{"compound": "LaTe2", "space_group": "Pma2", "method": "r2SCAN+rVV10", "enthalpy of formation [eV atom⁻¹]": -1.64}
{"compound": "cubic TiRhCuSn", "space_group": "F-43m", "method": "DFT-LDA", "remark": "doubtful: the gap is so narrow that the bands may be crossed or inverted", "calculated lowest direct bandgap [eV]": 1.022}
{"compound": "Sc5Ga3", "space_group": "C2/m", "system": "(13-2) surface", "method": "r2SCAN meta-GGA", "surface energy per unit area [J/m²]": 1.36}
{"compound": "monoclinic Pb7Se3Te4", "space_group": "Cm", "system": "neutral Te-on-Pb antisite defect (TePb) (site 7 of 7), supercell size: 42 atoms", "method": "GGA-PBEsol", "remark": "doubtful: the moment doesn't fit the electron count, so bands are partly filled on this k-mesh", "total magnetic moment per cell [Bohr magnetons]": 0.657, "maximum spin magnetic moment on a single atom [Bohr magnetons]": 0.178}
{"compound": "cubic YRu2Zn20", "space_group": "Fd-3m", "method": "r2SCAN meta-GGA", "shear modulus [GPa]": 60, "E [GPa]": 150}
{"compound": "monoclinic V2O5", "space_group": "C2/c", "system": "temperature: 300", "experimental value": "V2O5 (Pmmn): thermal conductivity 4.4 W/(m K) (298 K)", "method": "Boltzmann equation in PET-MAD, on a structure that the potential relaxed and DFT didn't", "ratio of coherences' conductivity κ_C to total lattice thermal conductivity at room temperature (Boltzmann equation, machine-learned force field) [%]": 10.92, "relative weight of the four-phonon channel in the scattering of phonons that carry heat, from MLIP-based Boltzmann transport at room temperature [%]": 5.2, "phonon mean free path at 50% cumulative lattice thermal conductivity at room temperature (BTE, machine-learning potential) [nm]": 12.8, "a-axis lattice thermal conductivity at room temperature (BTE, machine-learned potential) [W/(m K)]": 8.07, "bb component of the lattice thermal conductivity tensor at room temperature (BTE with MLIP force constants) [W/(m K)]": 5.82, "κ_L along c at room temperature (MLIP-BTE) [W/(m K)]": 4.76}
{"compound": "Tl2PuI2Br4", "space_group": "C2/m", "method": "r2SCAN+U", "principal EFG component V_zz at the Br site [×10²¹ V/m²]": 7.35, "η_Q(Br)": 0.12, "abs(C_Q) for Br [MHz]": 54.9, "highest-frequency Br NQR line [MHz]": 27.5}
{"compound": "hexagonal La3MgAlS7", "space_group": "P63", "system": "substitutional Sc impurity at the Mg site (ScMg), at the chemical potential limit most favorable to the defect", "method": "r2SCAN with HSE06 band edges", "energy of defect formation with the Fermi level at the gap centre [eV]": -0.54}
{"compound": "rhombohedral TlGdTe2", "space_group": "R-3m", "method": "r2SCAN+rVV10 and PBEsol", "optical permittivity ε_opt": 11.2, "ionic contribution to the dielectric constant": 10.8, "RI": 3.34, "refractive index anisotropy (Δn)": 0.028, "optical reflectivity at photon energies below E_g": 0.291, "clamped-ion polarisability [Å³ per formula unit]": 25.5}
{"compound": "glassy WO3", "system": "substitutional S impurity at the O site (SO)", "method": "HSE06 hybrid DFT", "remark": "this method missed its lab check; a learned potential made the glass; only 3 of 6 sites gave a value", "std. dev. over sites, vertical level vs. VBM, -1 → 0 [eV]": 0.36}
{"compound": "ScCo2Ge", "space_group": "Fm-3m", "method": "r2SCAN meta-GGA", "lightness (L*)": 75, "color coordinate a*": -3, "color parameter b*": 3, "C*_ab": 4}
{"compound": "tetragonal V3Mo2Ru", "space_group": "P4/mmm", "method": "r2SCAN meta-GGA", "shear modulus [GPa]": 85.1, "E [GPa]": 229, "Poisson ratio (ν)": 0.35, "density [g cm⁻³]": 8.82, "hydrostatic bulk modulus [GPa]": 250, "universal anisotropy": 0.95}
{"compound": "orthorhombic SrMg2Au3", "space_group": "Cmcm", "method": "r2SCAN meta-GGA", "mean Bader atomic volume of strontium [Å3]": 20.7, "mean Bader atomic volume of magnesium [Å3]": 6.4, "mean Bader atomic volume of gold [Å3]": 34.4}
{"compound": "cubic CaPdAuBi", "space_group": "F-43m", "method": "r2SCAN meta-GGA", "lightness (L*)": 82, "color coordinate a*": -2, "color parameter b*": 16, "C*_ab": 16}
{"compound": "CNAS (Ca3Al3NbSi2O14)", "system": "substitutional Li impurity at the Ca site (LiCa)", "method": "DD-RSH-CAM", "transition level ε(0/-) measured from the VBM [eV]": 2.62, "transition level ε(0/-) measured down from the CBM [eV]": 5.05}
{"compound": "orthorhombic AgZn4", "space_group": "Immm", "method": "r2SCAN meta-GGA", "ρλ along the worst axis [×10⁻¹⁶ Ω m²]": 11.8}
{"compound": "Na2PdZnO4", "space_group": "P2/m", "method": "HLE17", "m_e* [m_e]": 1.42}
{"compound": "triclinic Na4PbO4", "space_group": "P-1", "system": "substitutional Mg impurity at the Na site (MgNa), 2i site at (0.25, 0.75, 0.99), under the growth conditions most favorable for the defect", "method": "r2SCAN with HSE06 band edges", "remark": "further charges may be stable", "E_f(q = +1, E_F = E_VBM) [eV]": -1.35, "E_f(q = -1, E_F = E_VBM) [eV]": 4.01}
{"compound": "monoclinic PtAg2Au4", "space_group": "C2/m", "method": "r2SCAN meta-GGA", "lightness (L*)": 83, "color coordinate a*": 1, "color parameter b*": 8, "C*_ab": 8}
{"compound": "YAg2SbS4", "space_group": "P2/m", "method": "HSE06+SOC", "intrinsic σ/τ at 600 K [×10¹⁸ per Ω m s]": 0.0021, "intrinsic σ/τ at 900 K [×10¹⁸ per Ω m s]": 0.059}
{"compound": "cubic Nb6RuAu", "space_group": "Pm-3", "method": "rSCAN", "cell volume per atom [A^3/atom]": 17.3}
{"compound": "monoclinic C10H4Br2N4S4", "space_group": "P21/c", "experimental value": "volume 15.41 Å³/atom (296 K, diffraction)", "method": "PET-OMat-S+D3(BJ) (machine-learned potential)", "remark": "doubtful: it relaxed to a cell whose proportions differ from the given one's by over 8%", "cell volume per atom [A^3/atom]": 15.0}
{"compound": "monoclinic BaGeAs2O8", "space_group": "C2/m", "system": "neutral O vacancy defect (VO) (site 3 of 3), pure-element reservoirs, 36-atom supercell", "method": "HSE06 hybrid DFT", "remark": "doubtful: two programs disagree under PBEsol", "ΔE_f [eV]": 2.91}
{"compound": "A-type Y2O3", "experimental value": "Y2O3 (Ia-3): electronic permittivity 3.7 (from n squared), refractive index 1.892 (electronic long-wavelength limit, extrapolated from dispersion)", "method": "r2SCAN meta-GGA", "optical permittivity ε_opt": 4.11, "ionic contribution to the dielectric constant": 14.7, "RI": 2.03, "refractive index anisotropy (Δn)": 0.050, "optical reflectivity at photon energies below E_g": 0.115, "clamped-ion polarisability [Å³ per formula unit]": 8.22}
{"compound": "TlSbP2S6", "space_group": "P21", "method": "r2SCAN+rVV10", "mean Bader atomic volume of thallium [Å3]": 29.2, "mean Bader atomic volume of antimony [Å3]": 21.7, "mean Bader atomic volume of phosphorus [Å3]": 10.9, "mean Bader atomic volume of sulfur [Å3]": 28.3}
{"compound": "hexagonal perovskite Ba5Nb4O15", "method": "r2SCAN meta-GGA", "convex hull distance ΔE_hull [meV atom⁻¹]": 0.0, "energy of cohesion [eV atom⁻¹]": 6.48, "density [g cm⁻³]": 6.24}
{"compound": "monoclinic K2CdNp3O12", "space_group": "C2/m", "method": "r2SCAN meta-GGA", "convex hull distance ΔE_hull [meV atom⁻¹]": 86, "energy of cohesion [eV atom⁻¹]": 5.28, "density [g cm⁻³]": 5.41, "E_form (SOC) [eV atom⁻¹]": -2.563}
{"compound": "monoclinic RbWO(P2O7)", "space_group": "P21/c", "method": "r2SCAN+U", "remark": "without LO-TO splitting", "highest-frequency Γ mode without LO–TO splitting [1/cm]": 1273}
{"compound": "SrSc2F8", "space_group": "C2/m", "system": "Li on Sr's site", "method": "r2SCAN with HSE06 band edges", "remark": "further charges may be stable", "ZPL of the conduction-band-to-defect transition (initial charge state 0) [eV]": 5.42, "relaxation energy for electron capture in charge state 0 [eV]": 3.19, "vertical emission energy for radiative electron capture by the 0 state [eV]": 2.24, "FWHM at room temperature of the luminescence from electron capture by a centre of charge 0 [eV]": 1.00}
{"compound": "trigonal LiBiS2", "space_group": "P3m1", "method": "r2SCAN meta-GGA", "remark": "without LO-TO splitting", "highest-frequency Γ mode without LO–TO splitting [1/cm]": 364}
{"compound": "orthorhombic CoFeO(PO4)", "space_group": "Pnma", "system": "600 K", "method": "r2SCAN+U", "phonon frequency at 50% of cumulative κ_lat (grain size 100 nm) [1/cm]": 78, "phonon frequency at 90% of cumulative κ_lat (grain size 100 nm) [1/cm]": 344}
{"compound": "BiCr2O5", "space_group": "P21/c", "method": "r2SCAN meta-GGA", "E(trial's own order) − E(lowest order found, collinear or not) [meV per magnetic atom]": 7.8, "stabilisation energy of non-collinear magnetic order at fixed crystal structure [meV per magnetic atom]": 1.3, "∠(S_i, S_j) for the closest spins that are neither parallel nor antiparallel [°]": 114, "E(lowest collinear) − E(noncollinear) [meV per magnetic atom]": 0.6, "energy gain of noncoplanar order over the lowest coplanar or collinear state [meV per magnetic atom]": 0.0, "stabilization energy of the lowest collinear or noncollinear state relative to the ferromagnet [meV per magnetic atom]": 18}